Calculated properties

formula	space group	case	measured	theory	remark	result
Cu$_{2}$ZnSi$_{0.375}$Ge$_{0.625}$S$_{4}$	Pmn2$_{1}$, orthorhombic	random solid solution	-	r2SCAN	-	volume 18.3 Å³/atom
CH$_{4}$FMgNa$_{3}$O$_{7}$P$_{2}$	P2$_{1}$/m, monoclinic	-	-	HSE06	-	calculated least direct gap 6.93 eV; calculated band gap with spin-orbit coupling 6.93 eV
ScCu$_{2}$Zn	P6$_{3}$/mmc, hexagonal	-	-	r2SCAN	-	mean energy of a set of vacancies 1.48 eV
CaLa$_{2}$S$_{2}$F$_{4}$	I4/mmm, tetragonal	-	-	r2SCAN	-	bulk over shear modulus 1.99; longitudinal sound speed 5.69 km/s; transverse sound speed 3.12 km/s; mean sound speed 3.48 km/s; Debye temperature 401 K; minimum lattice thermal conductivity 0.99 W/(m K)
Pd$_{4}$TeSe$_{7}$	P3m1, trigonal	-	-	r2SCAN	-	volume 21.0 Å³/atom
Mg$_{14}$ZnVO$_{16}$	P4/mmm, tetragonal	-	-	HSE06	-	sizes of the largest moments within atomic spheres (V) 2.19 μB
Sc$_{4}$SbTeSe$_{2}$	P2/m, monoclinic	-	-	r2SCAN	-	states at Fermi level with spin-orbit coupling 0.53 per eV per atom
Li$_{4}$SeO$_{5}$	C2/c, monoclinic	Mg replacing Li (Mg$_\text{Li}$), 8f site at (0.2, 0.34, 0.15), most favorable growth conditions for the defect	-	r²SCAN with HSE06 band edges	-	formation energy with Fermi level in mid gap 1.05 eV
FeRh3Al4	P4/mmm	-	-	r2SCAN	-	field gradient Vzz (Fe) -7.68 ×10²¹ V/m²; field gradient's asymmetry (Fe) 0.00
LaAlSi$_{2}$	P$\bar{3}$m1, trigonal	-	-	r2SCAN	-	vibrational free energy (50 K) 41 meV/atom; vibrational free energy (100 K) 38 meV/atom; vibrational free energy (200 K) 24 meV/atom; vibrational free energy (298 K) 0.0 meV/atom; vibrational free energy (600 K) -115 meV/atom; vibrational free energy (1000 K) -326 meV/atom
CaMg2P2	P-3m1	holes	-	HSE06 + spin-orbit coupling	-	Seebeck coefficient at 900 K (doping 1e+18 per cm³) 649 μV/K; Seebeck coefficient at 900 K (doping 1e+19 per cm³) 453 μV/K; Seebeck coefficient at 900 K (doping 1e+20 per cm³) 269 μV/K; Seebeck coefficient at 900 K (doping 1e+21 per cm³) 126 μV/K
Ca$_{2}$ZnAl	Amm2, orthorhombic	-	-	r2SCAN	-	unscreened plasma energy of free electrons 3.86 eV; least unscreened plasma energy over polarisations 2.54 eV; lowest plasmon 11.14 eV; plasmonic quality −ε1/ε2 at 633 nm 0.81; sunlight absorbed by an opaque piece 35 %; daylight through a 10 nm film 38 %
CsCuS4	P212121	electrons	-	HSE06 + spin-orbit coupling	-	highest power factor over relaxation time (300 K) 33 ×10¹⁰ W/(m K² s); highest power factor over relaxation time (600 K) 34 ×10¹⁰ W/(m K² s); highest power factor over relaxation time (900 K) 31 ×10¹⁰ W/(m K² s)
monazite-type strontium chromate	-	-	volume = 14.26 Å³/atom (diffraction)	PBE	-	volume 14.9 Å³/atom
Li2AgSn2	I41/amd	-	-	r2SCAN	-	interband ε2 (0.5 eV) 34; interband ε2 (0.75 eV) 43; interband ε2 (1 eV) 28; interband ε2 (1.25 eV) 14; interband ε2 (1.5 eV) 8.4; interband ε2 (2 eV) 8.8
a-As$_{46}$Te$_{54}$ (at.%)	-	-	-	r²SCAN+rVV10	a learned potential made the glass; this method failed its lab check; its conductivities tend to be low	Allen-Feldman thermal conductivity (100 K) 0.123 W/(m K); Allen-Feldman thermal conductivity (150 K) 0.128 W/(m K); Allen-Feldman thermal conductivity (200 K) 0.130 W/(m K); Allen-Feldman thermal conductivity (250 K) 0.131 W/(m K); Allen-Feldman thermal conductivity (400 K) 0.132 W/(m K); Allen-Feldman thermal conductivity (500 K) 0.132 W/(m K)